Calculated properties

Task: estimate the r2SCAN+U result for CsCrF₃ (I4/mcm, no. 140).
Answer: Néel temperature T_N 71 K, molecular-field ordering temperature 100 K, Curie-Weiss temperature θ_CW 45 K, bandwidth of the spin-wave dispersion 22 meV, maximum magnon velocity v_max 2.9 km/s and minimum spin-wave velocity 2.0 km/s

Q: What does r²SCAN give for Cr2Al (I4/mmm) (remark: The state that began with all its spins parallel has lost its moments, and lies 279 meV per spin above this order in r2SCAN, which is far less than parallel spins do in the model. So its spins don't follow the model, and none of these values can be relied on; may be wrong, to judge by measurements)?
A: The Néel temperature T_N is 2340 K, the molecular-field ordering temperature is 3330 K, the Curie-Weiss temperature θ_CW is -2730 K, the bandwidth of the spin-wave dispersion is 728 meV and the maximum magnon velocity v_max is 160 km/s.
Experiment gives it a Néel temperature of 634 K (by magnetometry and calorimetry, on single crystals).

Task: estimate the r2SCAN+U result for SrMgCr(PO₄)₂ (P1̄, no. 2).
Answer: Néel temperature T_N 9.8 K, molecular-field ordering temperature 265 K, Curie-Weiss temperature θ_CW -261 K, bandwidth of the spin-wave dispersion 14 meV and maximum magnon velocity v_max 4.9 km/s

Task: estimate the r2SCAN+U result for SrCuW₂O₈ (P1̄, no. 2).
Answer: Néel temperature T_N 8.6 K, molecular-field ordering temperature 32 K, Curie-Weiss temperature θ_CW -41 K, bandwidth of the spin-wave dispersion 19 meV, maximum magnon velocity v_max 16 km/s and minimum spin-wave velocity 1.1 km/s

Task: estimate the r²SCAN result for Ruddlesden–Popper Sr₂FeO₃F.
Answer: Néel temperature T_N 395 K, molecular-field ordering temperature 887 K, Curie-Weiss temperature θ_CW -816 K, bandwidth of the spin-wave dispersion 100 meV and maximum magnon velocity v_max 42 km/s
When Sr2FeO3F (K2NiF4 type) is measured, the Néel temperature is 358 K.

Q: What does r²SCAN give for Gd₂Zr₂O₇ (C2/m, no. 12)?
A: The Néel temperature T_N is 4.2 K, the molecular-field ordering temperature is 9.5 K, the Curie-Weiss temperature θ_CW is -9.4 K, the bandwidth of the spin-wave dispersion is 0.70 meV, the maximum magnon velocity v_max is 0.32 km/s and the minimum spin-wave velocity is 0.06 km/s.
Measurements on Gd2Zr2O7 (Fd-3m) find a Curie-Weiss temperature of -7.7 K.

Q: What does r²SCAN give for Ruddlesden–Popper Na₂Gd₂Ti₃O₁₀?
A: The Néel temperature T_N is 2.0 K, the molecular-field ordering temperature is 3.6 K, the Curie-Weiss temperature θ_CW is -4.8 K, the bandwidth of the spin-wave dispersion is 0.27 meV and the maximum magnon velocity v_max is 0.11 km/s.

Task: estimate the r²SCAN result for La₂NiO₃F₂ (Cccm, no. 66).
Answer: Néel temperature T_N 189 K, molecular-field ordering temperature 382 K and Curie-Weiss temperature θ_CW -362 K

Q: What does r2SCAN+rVV10 give for C6H3FeN2O5 (C2/c)?
A: The Néel temperature T_N is 51 K, the molecular-field ordering temperature is 88 K, the Curie-Weiss temperature θ_CW is -97 K, the bandwidth of the spin-wave dispersion is 11 meV, the maximum magnon velocity v_max is 3.8 km/s and the minimum spin-wave velocity is 2.0 km/s.

Q: What does r²SCAN give for La₂CoCu₃ (Pmm2, no. 25)?
A: The Néel temperature T_N is 363 K, the molecular-field ordering temperature is 519 K, the Curie-Weiss temperature θ_CW is 432 K, the bandwidth of the spin-wave dispersion is 470 meV and the maximum magnon velocity v_max is 46 km/s.

Q: What does r²SCAN give for Sr2CoInO5 (Cmc21)?
A: The Néel temperature T_N is 90 K, the molecular-field ordering temperature is 418 K, the Curie-Weiss temperature θ_CW is -392 K, the bandwidth of the spin-wave dispersion is 59 meV and the maximum magnon velocity v_max is 29 km/s.

Q: What does r2SCAN+U give for SrCoTeO₆ (C2, no. 5)?
A: The Néel temperature T_N is 2.7 K, the molecular-field ordering temperature is 4.0 K, the Curie-Weiss temperature θ_CW is 1.1 K, the bandwidth of the spin-wave dispersion is 3.4 meV, the maximum magnon velocity v_max is 0.86 km/s and the minimum spin-wave velocity is 0.37 km/s.